First-principles data

According to r²SCAN+rVV10, NbAgS$_3$ (space group P$\bar{1}$, #2) has an electron effective mass in a direction tilted 8 degrees from the a axis of 0.19 m0, an effective mass of electrons in the [011] direction of 0.59 m0 and an effective electron mass at 14° to the [01$\bar{1}$] direction of 2.2 m0.

At the r²SCAN+rVV10 level, C$_{23}$H$_{40}$N$_2$O$_5$ (space group P1, #1) shows an electron effective mass along [100] of 7.7 m0.

According to r²SCAN+rVV10, Cu$_2$KCs$_3$P$_2$ (space group Pm, #6) has an effective mass of electrons along the crystallographic b axis of 0.32 m0, an effective mass of electrons in the [101] direction of 0.44 m0 and an effective electron mass at 6° to the [10$\bar{1}$] direction of 0.54 m0.

According to DFT (r2SCAN), RuPu$_3$Rb$_2$O$_{12}$ (space group P2, #3) has an effective electron mass at 2° to the [10$\bar{1}$] direction of 3.3 m0, an effective mass of electrons along the crystallographic b axis of 10 m0 and an effective electron mass at 20° to the [101] direction of 18 m0.

At the r²SCAN+rVV10 level, Sc$_2$OBr$_2$ (space group C2/m, #12) shows an effective mass m$_n$* for electrons 9° away from the c axis of 2.2 m0, an electron effective mass m* along a direction tilted 9° from the reciprocal axis a* of 3.2 m0 and an effective mass of electrons along the crystallographic b axis of 3.4 m0.

At the DFT (r2SCAN) level, IrY$_3$O$_6$ (space group R$\bar{3}$, #148) shows an effective mass of conduction electrons within the a–b plane of 4.1 m0 and an electron effective mass along [001] of 7.6 m0.

At the DFT (r2SCAN) level, phenakite-type ZnLiAsO$_4$ shows an effective mass of conduction electrons within the a–b plane of 0.47 m0 and an electron effective mass along [001] of 0.45 m0.

At the r²SCAN+rVV10 level, Na2Pb3PuSe6 (space group C2/m) shows an effective electron mass at 13° to the [101] direction of 3.2 m0, an effective mass of electrons along the crystallographic b axis of 7.6 m0 and an effective electron mass at 13° to the [10$\bar{1}$] direction of 23 m0.

At the DFT (r2SCAN) level, IrPdAgF$_6$ (space group P4$_2$nm, #102) shows an effective mass of conduction electrons within the a–b plane of 26 m0 and an electron effective mass along [001] of 14 m0.

At the r²SCAN+U level, Sr12Mn6O23 (space group P-1) shows an effective mass of electrons in the [1$\bar{1}$1] direction of 0.30 m0 and an effective electron mass at 14° to the [11$\bar{1}$] direction of 0.59 m0.

At the r²SCAN+rVV10 level, C$_8$H$_{24}$O$_4$P$_2$S (space group P4$_2$/nmc, #137) shows an effective mass of conduction electrons within the a–b plane of 1.8 m0 and an electron effective mass along [001] of 20 m0.

According to r²SCAN+rVV10, C$_4$H$_{10}$CaN$_2$O$_{10}$ (space group C2/c, #15) has an electron effective mass along [001] of 3.8 m0, a m$_e$* (⊥ bc) of 12 m0 and an effective mass of electrons along the crystallographic b axis of 13 m0.

According to r²SCAN+rVV10, Lu$_2$SrSe$_4$ (space group Pnma, #62) has an effective mass of electrons along the crystallographic b axis of 0.24 m0, an electron effective mass along [001] of 0.62 m0 and an electron effective mass along [100] of 1.0 m0.

According to DFT (r2SCAN), PuAgSr$_2$O$_6$ (space group C2/m, #12) has an effective mass m$_n$* for electrons 13° away from the c axis of 4.7 m0, an electron effective mass m* along a direction tilted 13° from the reciprocal axis a* of 8.8 m0 and an effective mass of electrons along the crystallographic b axis of 9.0 m0.

According to r²SCAN+U, MnBaF$_5$ (space group C2/c, #15) has an effective mass of electrons along the crystallographic b axis of 5.0 m0.

At the r²SCAN+U level, CrGeRuO6 (space group P42nm) shows an effective mass of conduction electrons within the a–b plane of 3.0 m0 and an electron effective mass along [001] of 3.9 m0.

At the DFT (r2SCAN) level, Sm3SbO3 (space group C2/m) shows an electron effective mass at 20° from the normal to the ab plane of 1.3 m0, an effective mass of electrons along the crystallographic b axis of 1.4 m0 and an electron effective mass in a direction tilted 20 degrees from the a axis of 5.1 m0.

At the r²SCAN+rVV10 level, K$_2$RbSeF (space group P4/mmm, #123) shows an effective mass of conduction electrons within the a–b plane of 0.35 m0 and an electron effective mass along [001] of 0.27 m0.

According to DFT (r2SCAN), K3Mg2PaO6 (space group C2/m) has an electron effective mass at 19° from the normal to the ab plane of 12 m0.

At the DFT (r2SCAN) level, AlErTeO$_6$ (space group P$\bar{3}$1c, #163) shows an effective mass of conduction electrons within the a–b plane of 0.52 m0 and an electron effective mass along [001] of 0.71 m0.

At the r²SCAN+rVV10 level, C$_{15}$H$_{15}$NO$_3$ (space group P2$_1$, #4) shows an effective mass of electrons along the crystallographic b axis of 7.2 m0 and an electron effective mass along [100] of 16 m0.

According to r²SCAN+rVV10, C6H5N3O3 (space group P21/c) has an effective electron mass at 19° to the [10$\bar{1}$] direction of 7.0 m0, an effective electron mass at 2° to the [101] direction of 16 m0 and an effective mass of electrons along the crystallographic b axis of 24 m0.

According to DFT (r2SCAN), La$_2$GeRuO$_8$ (space group C2, #5) has an electron effective mass along [100] of 1.3 m0, an effective mass of electrons along the crystallographic b axis of 18 m0 and a m$_e$* (⊥ ab) of 40 m0.

At the r²SCAN+rVV10 level, Cs2Ce2S5 (space group Cmce) shows an effective mass of electrons along the crystallographic b axis of 14 m0 and an electron effective mass along [001] of 14 m0.

At the r²SCAN+U level, ZnCrRhO4 (space group Imma) shows an electron effective mass along [100] of 0.64 m0, an electron effective mass along [001] of 0.66 m0 and an effective mass of electrons along the crystallographic b axis of 0.82 m0.

At the DFT (r2SCAN) level, Ba3NpZr2O9 (space group P-3m1) shows an electron effective mass along [001] of 14 m0.

According to r²SCAN+rVV10, epsilon-InSe has an effective mass of conduction electrons within the a–b plane of 0.15 m0 and an electron effective mass along [001] of 0.095 m0. When InSe (gamma polytype, rhombohedral, R3m) is measured, the electron mass is 0.138 m_e (in the basal plane, cyclotron mass measurement). When InSe (γ, R3m) is measured, the electron mass is 0.081 m_e (along c, cyclotron resonance).

According to DFT (r2SCAN), CsAsTeO$_6$ (space group P312, #149) has an effective mass of conduction electrons within the a–b plane of 0.45 m0 and an electron effective mass along [001] of 0.97 m0.

According to DFT (r2SCAN), Ag$_2$Sr$_2$F$_7$ (space group C2/m, #12) has an effective electron mass at 10° to the [10$\bar{1}$] direction of 29 m0 and an effective mass of electrons along the crystallographic b axis of 45 m0.

At the r²SCAN+rVV10 level, YLa$_2$Tl$_3$S$_6$ (space group C2/m, #12) shows an electron effective mass m* along a direction tilted 6° from the reciprocal axis a* of 0.77 m0, an effective mass of electrons along the crystallographic b axis of 1.3 m0 and an effective mass m$_n$* for electrons 6° away from the c axis of 1.9 m0.

At the r²SCAN+rVV10 level, C$_{16}$H$_{16}$BFeP (space group P$\bar{1}$, #2) shows an effective electron mass at 10° to the [11$\bar{1}$] direction of 10 m0, an effective electron mass at 12° to the [111] direction of 20 m0 and an effective electron mass at 3° to the [1$\bar{1}$0] direction of 30 m0.

At the r²SCAN+U+rVV10 level, TiGeO$_3$ (space group R$\bar{3}$, #148) shows an effective mass of conduction electrons within the a–b plane of 1.9 m0 and an electron effective mass along [001] of 2.4 m0.